Calculated properties

formula	symmetry	system	functional	remark	result	experiment
Ga2Al2P3As	C2, no. 5	V(Ga) (q = 0), 32-atom cell	r²SCAN-L	-	theoretical maximum gap around the Fermi energy 1.459 eV; theoretical HOMO-LUMO energy gap ΔEHL 0.000 eV	-
PbNiTeO6	P-31c, no. 163	-	r²SCAN+U shifted to the HSE06 gap	-	n(0) 2.10; high-frequency dielectric constant 4.42; refractive index at 589 nm 2.18; double refraction at long wavelengths 0.102; birefringence at a wavelength of 589 nm 0.085; energy at which direct absorption first reaches 1 per micrometre 2.74 eV	-
I-42d AgInTe2(110) on P-4m2 InGaSb2(100) [zincblende (110)]	-	-	HSE06	not checked against measurements	VBO (film relative to the substrate) -0.56 eV; CBO (film relative to the substrate) 0.13 eV	-
Sr8Ga7	P2_13, no. 198	-	r²SCAN	-	average Sr Bader charge 1.23 e; average Ga Bader charge -1.39 e	-
BaCa4Cu2N4	P4/ncc	-	r²SCAN	-	bulk-to-shear modulus ratio 2.12; longitudinal speed of sound 5.49 km/s; vt 2.95 km/s; mean sound speed 3.30 km/s; Debye temperature TD 367 K; minimum phonon thermal conductivity 0.89 W m⁻¹ K⁻¹	-
Y2NiIrAl	Imm2, no. 44	-	r²SCAN	-	bulk modulus K 113 GPa	-
Sr4CdO5	R-3m, no. 166	(10-17) slab	r²SCAN	-	surface formation energy 0.77 J m⁻²	-
Tl2O3	Ia-3	-	optB88-vdW	-	formation enthalpy -0.80 eV atom⁻¹	formation enthalpy = -395 kJ/mol
Fe2Pt9Cu	P4/mmm, no. 123	-	r²SCAN	-	nearest-neighbour bond length d(Fe–Pt) 2.70 Å; shortest Pt–Pt distance 2.74 Å; nearest-neighbour bond length d(Pt–Cu) 2.75 Å	-
Ga3C	C2	-	r²SCAN	-	D_calc 5.47 g/cm3; decomposition energy (negative if stable) 33 meV atom⁻¹; cohesive energy 4.00 eV atom⁻¹; Fermi-level density of states 0.14 per eV per atom	-
SrNi2Ge	P6_3/mmc, no. 194	-	r²SCAN	-	unit cell dimension a 4.097 Å; length of lattice vector c 10.47 Å	-
MgMnW2O8	P-1, no. 2	2 + 2 superlattice	PBEsol	not the ground state	highest spin magnetic moment among all atomic sites 4.064 Bohr magnetons	-
Rb2SnCl6 (rubidium hexachlorostannate(IV))	Fm-3m, no. 225	-	HSE06	-	theoretical Eg (direct) 3.80 eV; theoretical band gap with SOC 3.77 eV; theoretical smallest direct gap including spin–orbit coupling (SOC) 3.77 eV	optical gap = 4.42 eV (powder, diffuse reflectance)
Y5In4Ga	P4/mmm, no. 123	-	r²SCAN	-	ρλ product along the least favorable axis 39.1 ×10⁻¹⁶ Ω m²	-
TiIr2Zn	Fm-3m, no. 225	-	r²SCAN	-	partial DOS of Ti 3d states at EF per eV and Ti atom 0.046; partial DOS of Ir 5d states at EF per eV and Ir atom 0.12; partial DOS of Zn 3d states at EF per eV and Zn atom 0.001	-
MgCd2HgS4	Pm, no. 6	+2.4% uniaxial strain along [001]	r²SCAN	-	distance from magnesium to the furthest atom in its first coordination sphere 2.475 Å; strain averaged over the two transverse directions -0.855 %	-
MoCo2B4	Immm, no. 71	-	r²SCAN	-	free-carrier plasma frequency 3.93 eV; rms band velocity at the Fermi level 4.31 ×10⁵ m/s; ρ·λ 14.6 ×10⁻¹⁶ Ω m²; lowest Drude plasma frequency 3.31 eV; highest plasma frequency ωp in any direction 4.54 eV; resistivity–mean free path product along the best axis 11.4 ×10⁻¹⁶ Ω m²	-
Hf9Ni11	I4/m, no. 87	-	r²SCAN	-	theoretical energy band gap 0.00 eV	-
V5W3	P4/mmm, no. 123	-	r²SCAN	-	D_calc 11.78 g/cm3; mean distance to the closest neighbouring atom 2.638 Å; unit cell dimension a 3.061 Å; length of lattice vector c 12.14 Å; average distance from the W site to its 8 nearest neighbors 2.647 Å	-
W2AlSi3	P4mm	-	r²SCAN	-	formation enthalpy -0.27 eV atom⁻¹	-
AgZn2InTe4	I-42m, no. 121	(001) slab, outermost layer a half-occupied layer of Zn, subsurface 2 Te, from the bulk band edges	r²SCAN+rVV10	-	CBM depth below vacuum 4.00 eV	-
CaAu4Sn	F-43m	-	r²SCAN	-	density of states at the Fermi level with spin-orbit coupling 0.21 per eV per atom	-
Fe5Ge	P-3m1, no. 164	-	r²SCAN	-	slope of ln(magnetic moment) vs. ln(volume) 0.57; inverse volume compressibility 173 GPa	-
tetragonal GeO2(100)/WSe2(0001) stack	-	-	r²SCAN+rVV10	-	separation work 0.32 J m⁻²; minimum interfacial distance 3.13 Å; interfacial dipole 0.56 eV	-
ZrTe (zirconium monotelluride)	P-6m2, no. 187	+2.4% biaxial strain in the (10-10) plane, other dimensions held	LDA	-	lowest optical phonon frequency at Γ (imaginary shown as negative) 183.9 1/cm	-
Zn3CoFe8O16	P-4m2, no. 115	-	r²SCAN+U	-	band-gap shift per unit pressure -17.9 meV/GPa; theoretical derivative of the band gap with respect to ln V 3.30 eV; slope of ln(magnetic moment) vs. ln(volume) 0.06; inverse volume compressibility 184 GPa	-
CdSbP	C2, no. 5	+1.5% uniaxial strain along [100]	MACE-MPA-0 (machine-learned potential)	-	lowest optical phonon frequency at Γ (imaginary shown as negative) 37.08 1/cm	-
PbVO3	P2_1/m, no. 11	-	BEEF-vdW	-	total magnetic moment per atom 0.20 μB per atom	-
Ca6Au5Bi	Cmmm, no. 65	-	r²SCAN	-	C44 22.1 GPa; C55 27.2 GPa; C66 22.7 GPa	-
BaCaPt10	Pmmm, no. 47	-	r²SCAN	-	partial DOS of Ba 5d states at EF per eV and Ba atom 0.11; partial DOS of Ca 3d states at EF per eV and Ca atom 0.075; partial DOS of Pt 5d states at EF per eV and Pt atom 0.54	-
GdCu2	Imma	-	r²SCAN	-	magnitude of the Cu quadrupole coupling constant 18.9 MHz; maximum copper nuclear quadrupole resonance (NQR) frequency 9.46 MHz	-
MgPd2Ga5	Immm, no. 71	-	r²SCAN	-	Mg-site Vzz 2.14 ×10²¹ V/m²; EFG asymmetry (Mg) 0.60; magnitude of the Mg quadrupole coupling constant 10.3 MHz; maximum magnesium nuclear quadrupole resonance (NQR) frequency 2.92 MHz; Pd-site Vzz 5.25 ×10²¹ V/m²; EFG asymmetry (Pd) 0.82	-